* TiSnPb₂O₆ in P4mm, No. 99: SevenNet-l3i5 (machine-learned potential) lowest optical phonon at the zone centre (negative if imaginary) 18.26 cm⁻¹
* WHfC in P3m1, No. 156: r2SCAN (remark: doubtful) resistivity at 300 K 90 μΩ cm
* Ga2AlP2Sb in Cm: PET-OMat-S+D3(BJ) (machine-learned potential) (remark: doubtful) mean lattice thermal conductivity at 300 K 21.40 W/(m K), mean lattice thermal conductivity at 300 K with a single isotope of each element 21.80 W/(m K)
* antifluorite Rb₂S: PBEsol volume 38 Å³ per atom [expt.: volume = 37.31 Å³/atom (diffraction)]
* Co₂Mg₂Y in Cmcm, No. 63: r2SCAN density 4.39 g/cm³, cohesive energy 3.48 eV/atom, states at Fermi level 0.66 per eV per atom
* Na7Ca5O4 in R-3m: r2SCAN net moment 0.0 μB per atom
* RuB2-type OsB₂, biaxially strained by -1.2% in the (010) plane: PBEsol volume 9 Å³ per atom [expt.: unstrained OsB2 (Pmmn): volume = 9.14 Å³/atom (diffraction)]
* Cu₄CaP₂ in R3̄m, No. 166: HSEsol density 5.82 g/cm³, energy above competing phases 27 meV/atom
* GaYScN₃ in P3m1, No. 156: PET-MAD-S 1.6 (machine-learned potential) elastic constant C44 85.52 GPa, Poisson's ratio (Hill average) 0.305, longitudinal speed of sound in a polycrystal 7.178 km/s, transverse speed of sound in a polycrystal 3.801 km/s, elastic Debye temperature 556.9 K
* delafossite CuAlO2 in R-3m: WC mean electron mass 0.65 electron masses
* Bi₃NiSc₅ in P6₃/mcm, No. 193: r2SCAN energy of formation -0.6 eV per atom
* WP2 in C2/m: r2SCAN net moment 0.0 μB per atom
* Tl₂Te₃ in C2/c, No. 15: r2SCAN+rVV10 density 7.88 g/cm³, energy above competing phases -3 meV/atom, cohesive energy 2.67 eV/atom [expt.: Tl2Te3 (monoclinic, Cc): density = 7.988 g/cm³ (X-ray density, X-ray diffraction)]
* HfTaC2 in P4/nmm: r2SCAN lowest optical phonon at the zone centre (negative if imaginary) 113.4 cm⁻¹
* Be₂YB₂C in I4/mmm, No. 139: PBEsol density 3.82 g/cm³, states at Fermi level 0.37 per eV per atom
* RbClO₂ in Cmcm, No. 63: HSE06, on the structure from r2SCAN, of the electrons alone, at long wavelengths birefringence in HSE06 0.200, refractive index in HSE06 1.544
* ScYLi₄Si₃ in Pm, No. 6: PBE density 2.68 g/cm³, energy above competing phases 87 meV/atom, cohesive energy 3.58 eV/atom, states at Fermi level 0.14 per eV per atom
* TaTiNa₂S₄ in P2/m, No. 10: r2SCAN density 4.60 g/cm³, energy above competing phases 88 meV/atom, cohesive energy 4.72 eV/atom, states at Fermi level 0.30 per eV per atom
* BiPbPo in P4/nmm, No. 129: r2SCAN density 9.73 g/cm³, energy above competing phases 111 meV/atom, cohesive energy 2.55 eV/atom, states at Fermi level 0.34 per eV per atom
* TaMoN2 in Pmm2: r2SCAN+SOC calculated band gap 0.0 eV
* GeSiO₃ in R3̄, No. 148: HSE06 calculated band gap 3.9 eV
* TiNbC2 in I41/amd: PBEsol lowest optical phonon at the zone centre (negative if imaginary) 239.1 cm⁻¹, resistivity from phonons at 300 K (in the basal plane) 14.32 μΩ cm, resistivity from phonons at 300 K (along c) 25.69 μΩ cm, electron-phonon coupling constant λ 0.459, electrons' mean free path at 300 K 7.166 nm
* Ca₃Sn₁₂B₁₀O₃₀ in P1̄, No. 2: r2SCAN with independent particles and HSE06's gap, where absorption reaches 1 per μm photon energy at which absorption reaches 1 per μm 3.61 eV
* low cristobalite (SiO₂), (001) facet, t_film = 8.7 Å: LDA surface ionization energy 8.4 eV [expt.: SiO2 (amorphous): surface ionisation energy = 9.4 eV]